DFT results

[HSE06 hybrid DFT] In2SnGeP4 (Fmm2): computed VBM–CBM gap = 0.00 eV
[HSE06 hybrid DFT] Be3 S3 Te1 Zn1 (R3m, no. 160): computed VBM–CBM gap = 2.44 eV
[r2SCAN+rVV10] C₄H₄N₂ (P2₁/c, no. 14): computed VBM–CBM gap = 2.74 eV
[B3PW91] Li2 O2 Sr1 (P-3m1, no. 164): computed VBM–CBM gap = 6.13 eV
[mTASK] wurtzite BAs, ε_[0001] = -4.5%, uniaxial: computed VBM–CBM gap = 1.24 eV; vs expt.: unstrained BAs (cubic (zinc blende), F-43m): band gap 1.82 eV (single crystal, 300 K, UV-visible absorption)
[DFT-LDA] Mn2FeCoNi2 (P3m1): computed VBM–CBM gap = 0.00 eV
[HSE06 hybrid DFT] Ce3 N8 Pm4 Y1 (R-3m, no. 166) (remark: 4f levels left out): computed VBM–CBM gap = 0.00 eV
[HSE06 hybrid DFT] C₄H₈Br₄STe (P-1, no. 2): computed VBM–CBM gap = 2.68 eV
[HSE06 hybrid DFT] Ga1 In5 P3 Sb3 (Pmm2, no. 25): computed VBM–CBM gap = 0.37 eV
[r2SCAN+rVV10] Ag3 Cl7 Sn1 (Cm, no. 8): computed VBM–CBM gap = 1.44 eV
[HSE06 hybrid DFT] Mo3 S6 Se2 W1 (P-6m2, no. 187): computed VBM–CBM gap = 1.17 eV
[r2SCAN+SOC] B1 Ga3 In2 P6 (Pmm2, no. 25): computed VBM–CBM gap = 0.62 eV
[r2SCAN meta-GGA] Ni7 Rh1 (Fm-3m, no. 225): computed VBM–CBM gap = 0.00 eV
[HSE06@PBE] 2H-WS₂ (P6₃/mmc, no. 194), 2D sheet, 1-layer slab: computed VBM–CBM gap = 2.35 eV; vs expt.: WS2 (2H monolayer, P63/mmc): optical gap 1.95 eV (monolayer, film, 280 K, photoluminescence)
[DFT (PBEsol)] Ge3 Si1 Ti4 (Cm, no. 8), keeping the Sn₄SiGe₃ lattice: computed VBM–CBM gap = 0.00 eV
[HSE06 hybrid DFT] C₈H₈Cl₂CuN₄O₈ (C2/c, no. 15): computed VBM–CBM gap = 3.88 eV